DFT results

NiAs-type barium oxide, +2.4% uniaxial deformation along [1-100] by SG4 => lowest q = 0 optical phonon frequency ν_opt (minus sign if imaginary) 79.03 1/cm, average ε∞ 4.675, polarization-averaged long-wavelength refractive index 2.162; vs observed: unstrained BaO (Fm-3m): electronic permittivity = 4 (square of refractive index), refractive index = 1.98 (at 589.3 nm, 293 K)
Ba-Sn compound Ba2Sn (Pnma) by r2SCAN (remark: without LO-TO splitting) => top zone-centre optical mode 110 1/cm
Ba3Sc(CO3)F7 (Cmcm), interstitial H by HSE06 => (+1/-1) charge transition level above the VBM 4.40 eV, (+1/-1) charge transition level below the CBM 2.74 eV
Ba-Al compound BaAl4 (I4/mmm) by r2SCAN => average partial charge on barium by Bader partitioning 1.15 e, average partial charge on aluminum by Bader partitioning -0.29 e
barium strontium oxide (BaSr2O3) (Immm) by HSE06 => calculated Eg 3.76 eV
Cd4ZnTe5 (I-4) by HSE06 => cell volume per atom 34.0 Å3/atom
Mg2MoO4(SeO3) (P21) by r2SCAN => Mg-projected ⟨ωph⟩ 309 1/cm, Mo-projected ⟨ωph⟩ 296 1/cm, Se-projected ⟨ωph⟩ 257 1/cm, O-projected ⟨ωph⟩ 447 1/cm
YPo (Fm-3m) by r2SCAN => magnetization M 0.00 μB per atom
CoSn(SO4)2 (P-1) by r2SCAN+U => elastic tensor component C11 87.4 GPa, elastic tensor component C12 47.8 GPa, elastic tensor component C13 37.5 GPa, elastic tensor component C22 126 GPa, elastic tensor component C23 55.9 GPa, elastic tensor component C33 103 GPa
Pt in place of Ti at the interface of TiSi(010) on Si(110), 1.59×10¹⁴ per cm² by HSE06 (remark: another sort of site lies lower; a nearly equal site gives another shift; an idealized interface; the same calculation in r2SCAN failed its lab check) => n-type Schottky barrier ΦBn 0.41 eV, SBH for holes 0.74 eV
La-Cu-Al-Ga compound LaCuAl2Ga (I4mm), biaxial ε∥ = +3%, (001) plane by HSE06 => lowest q = 0 optical phonon frequency ν_opt (minus sign if imaginary) 94.48 1/cm
LiCdSeI (R3m) by mBJ (remark: doubtful) => reciprocal of the direction-averaged inverse hole effective mass 0.504 m_0
Na5CuO2Se (P4/mmm) by r2SCAN => hole effective mass in the ab plane 7.5 m_0, mh* along c 2.9 m_0
Nb-Pt compound NbPt2 (Fd-3m) by HSE12 => cell volume per atom 16.2 Å3/atom; vs observed: NbPt2 (Immm): volume = 15.60 Å³/atom (diffraction)
Zn(HSeO3)2·2H2O (P21/c) by r2SCAN+rVV10 => density of states effective mass of holes 16 m_0, hole effective density of states (Nv) at room temperature 1.6e+21 per cm³, splitting of the top two valence bands 0.00 eV
ordered In0.25Ga0.75P0.25Sb0.75 (P3m1), -1% uniaxial deformation along [0001] by GAM => E_strained − E_unstrained 1.001 meV atom⁻¹, σ (uniaxial, tension positive) -0.940 GPa
molybdenum osmium boride (Mo2OsB2) (Pnnm) by r2SCAN => 450 nm reflectance 55 %, 550 nm reflectance 59 %, 633 nm reflectance 62 %, 650 nm reflectance 62 %
calcium lead hafnium oxide (CaPbHf2O6) (Imm2) by SevenNet-l3i5 (machine-learned potential) => heat of formation -2.97 eV per atom
Pd-In compound Pd2In3, film, in (100) orientation,, thickness ≈ 11 Å, Mg substituted for the outermost In by PBEsol => WF 3.78 eV
Mn2Ge3O8 (C2/m) by r2SCAN+U => average partial charge on manganese by Bader partitioning 1.58 e, average partial charge on germanium by Bader partitioning 2.51 e, average partial charge on oxygen by Bader partitioning -1.34 e
lanthanum gadolinium vanadium oxide (LaGdV2O8) (I-4m2) by r2SCAN shifted to the HSE06 gap => refractive index at 589 nm (E ⊥ c) 2.02, refractive index nc at 589 nm 2.19
cesium rubidium gold antimonide (CsRb2Au3Sb2) (R-3m) by r2SCAN+rVV10 => shortest Au–Sb bond length 2.66 Å, smallest rubidium–rubidium separation d_min 3.51 Å, shortest Cs–Au bond length 4.10 Å
Zr-Ni-Bi compound Zr3Ni4Bi4 (I-42m) by r2SCAN => max. polar LO freq. 239 1/cm
BaCuSbTe3 (P21/m) by r2SCAN+rVV10 => electron band mass 0.27 m_0
La-Ta-Ir compound LaTa2Ir2 (I4/mmm) by r2SCAN => reflection dip wavelength λ_dip 400 nm, R at the reflectance dip 38 %
Ti5Al2C3 (R-3m), Zn substituting for Al, 1 in 8 by r2SCAN => unit-cell edge length a 3.063 Å, c lattice constant 48.53 Å, avg. dopant–NN distance (12 neighbors) 2.975 Å, change in average atomic volume -0.027 %
magnesium manganese germanide (MgMn6Ge6) (Immm) by r2SCAN => bare plasma frequency ωpl 1.81 eV, vF,rms 2.36 ×10⁵ m/s, product of electrical resistivity ρ and carrier mean free path λ 40.1 ×10⁻¹⁶ Ω m², minimum plasma energy ħω_p 1.02 eV, maximum plasma energy ħω_p 2.46 eV, ρλ along the most favorable axis 23.8 ×10⁻¹⁶ Ω m²
Pr-Pd-Pb compound PrPdPb (P-62m) by r2SCAN => L* value 75, CIELAB a* (+ red, − green) 5, CIELAB b* -5, metric chroma C*ab 7
hexagonal gallium nitride, H–F defect pair (H_i–F_i) by HSE06 (remark: F_i–H_i can rearrange into a lower defect; F_i can rearrange into a lower defect) => pairing energy (EF at midgap, > 0 is attractive) 1.40 eV, pairing energy (EF at the CBM, > 0 is attractive) 0.67 eV, pairing energy (neutral defects, > 0 is attractive) 3.93 eV
ordered AuGa0.5Al0.5 (R3m) by r2SCAN => gold 5d density of states at the Fermi energy per eV per gold atom 0.073, gallium 4s density of states at the Fermi energy per eV per gallium atom 0.11, gallium 4p density of states at the Fermi energy per eV per gallium atom 0.39, aluminum 3p density of states at the Fermi energy per eV per aluminum atom 0.28
Cs2Li4Br5Cl (I-42m), at p = 1 GPa by PET-OMat-S+D3(BJ) (machine-learned potential) => lowest q = 0 optical phonon frequency ν_opt (minus sign if imaginary) 55.04 1/cm
potassium hexafluorobromate (R-3m) by HSE06 => calculated minimum direct band gap 5.04 eV, calculated energy gap including spin-orbit interaction 4.79 eV, calculated SOC-corrected minimum direct gap 4.81 eV